Values from experiment

## Ba3BPO3 (P63/mmc, Z = 2, diffraction)
Lab-measured results
conventional cell volume: 354.1 Å³, or 22.13 Å³ per atom

## MgCO3 (R-3c, hexagonal axes, 30 atoms per cell, 297 K, diffraction)
Lab-measured results
conventional cell volume: 279.4 Å³, or 9.31 Å³ per atom

## SmMgIn (P-62m, 9 atoms per cell, single crystal, single-crystal X-ray diffraction)
Lab-measured results
conventional cell volume: 236.1 Å³, or 26.23 Å³ per atom

## La2NiO4 (K2NiF4 type, I4/mmm, 14 atoms per cell)
Lab-measured results
conventional cell volume: 188.9 Å³, or 13.49 Å³ per atom

## Dy8CoGa3 (Pr8CoGa3 type, P63mc, 24 atoms per cell)
Lab-measured results
conventional cell volume: 596.7 Å³, or 24.86 Å³ per atom

## Lu2Fe17 (Th2Ni17 type, P63/mmc, 38 atoms per cell, powder, 293 K, X-ray diffraction)
Lab-measured results
conventional cell volume: 504.1 Å³, or 13.27 Å³ per atom

## YbCo2 (Fd-3m, 24 atoms per cell, polycrystal, powder X-ray diffraction)
Lab-measured results
conventional cell volume: 360 Å³, or 15.00 Å³ per atom

## GaN (wurtzite, P63mc, 4 atoms per cell, 300 K)
Lab-measured results
conventional cell volume: 45.74 Å³, or 11.43 Å³ per atom

## Sr3V2O8 (R-3m, hexagonal axes, Z = 3, powder, 295 K, combined X-ray and neutron Rietveld refinement)
Lab-measured results
conventional cell volume: 549.8 Å³, or 14.10 Å³ per atom

## PrAl3(BO3)4 (huntite, R32, hexagonal axes, 60 atoms per cell)
Lab-measured results
conventional cell volume: 554.4 Å³, or 9.24 Å³ per atom

## ZrH2 (I4/mmm, Z = 2, diffraction)
Lab-measured results
conventional cell volume: 54.76 Å³, or 9.13 Å³ per atom

## HgTe (F-43m, 8 atoms per cell, 298 K)
Lab-measured results
conventional cell volume: 269.3 Å³, or 33.66 Å³ per atom